DFT results

Measurements on unstrained Nb2O5 (C2/c) find a volume of 11.91 Å³/atom (diffraction). When N-Nb2O5 in No. 12 (-3.6% isotropic strain within the (001) plane) is calculated with DFT (r2SCAN) (remark: doubtful: the cell isn't fully relaxed), the average volume per atom is 13.3 Å3/atom. We ran r2SCAN+rVV10 on C8H10Br2N6O2Zn in No. 2 and found that its average volume per atom is 11.0 Å3/atom. When NbTiB2 in No. 38 is calculated with DFT (r2SCAN), the average volume per atom is 11.0 Å3/atom. When La2Fe3Sn5 in C2/m is calculated with DFT (r2SCAN), the average volume per atom is 22.8 Å3/atom. When Rh2AlFeO6 in No. 8 is calculated with r2SCAN+U, the average volume per atom is 10.9 Å3/atom. When KB4CN3 in No. 194 is calculated with DFT (r2SCAN), the average volume per atom is 13.4 Å3/atom. When Al5Ga3 in No. 65 is calculated with DFT (LDA), the average volume per atom is 16.3 Å3/atom. When C9H18ClN in No. 4 is calculated with r2SCAN+rVV10, the average volume per atom is 8.1 Å3/atom. We ran MACE-MPA-0 (machine-learned potential) on Ge3AsO4F3 in No. 146 (2 GPa) and found that its average volume per atom is 15.6 Å3/atom. When TaLa2SrS6Cl in No. 4 is calculated with DFT (r2SCAN), the average volume per atom is 25.8 Å3/atom. We ran DFT (r2SCAN) on ZrBaN2 in No. 129 and found that its average volume per atom is 18.3 Å3/atom. When AlIn2TiO6 in No. 146 is calculated with DFT (r2SCAN), the average volume per atom is 11.0 Å3/atom. We ran DFT (r2SCAN) on Ta4SnC2S in P-6m2 and found that its average volume per atom is 14.7 Å3/atom. We ran DFT (r2SCAN) on Ba2PtSiO6 in R-3m and found that its average volume per atom is 12.9 Å3/atom. We ran DFT (r2SCAN) on NiCoZr6 in No. 139 and found that its average volume per atom is 19.7 Å3/atom. We ran r2SCAN+SOC on ScMoN3 in Pmc21 and found that its average volume per atom is 11.9 Å3/atom. Experiment gives TeO2 (Pbca) at ambient pressure a volume of 15.36 Å³/atom (diffraction). When beta-TeO2 in Pbca (at 4 GPa) is calculated with r2SCAN+D3(BJ), the average volume per atom is 13.9 Å3/atom. We ran DFT-PBEsol on Pb4CdS3Se2 in No. 139 and found that its average volume per atom is 25.9 Å3/atom. We ran PET-OMAD-S+D3(BJ) (machine-learned potential) on As4Se3Te3 in No. 8 (-3% isotropic strain within the (100) plane) and found that its average volume per atom is 22.8 Å3/atom. When Sn3BaO4 in No. 14 is calculated with r2SCAN+rVV10, the average volume per atom is 20.7 Å3/atom. When KCaNpBr6 in P-31c is calculated with r2SCAN+U, the average volume per atom is 38.2 Å3/atom. In the lab, ZnS (8-layer polytype, P63mc) shows a volume of 19.71 Å³/atom (diffraction). When rock-salt ZnS in No. 225 is calculated with optB88-vdW, the average volume per atom is 16.8 Å3/atom. When Zr8SiC3 in No. 166 (12 GPa) is calculated with PET-MAD-S 1.6 (machine-learned potential), the average volume per atom is 17.1 Å3/atom. When VSn2S4Te2 in No. 8 is calculated with rev-vdW-DF2, the average volume per atom is 24.4 Å3/atom.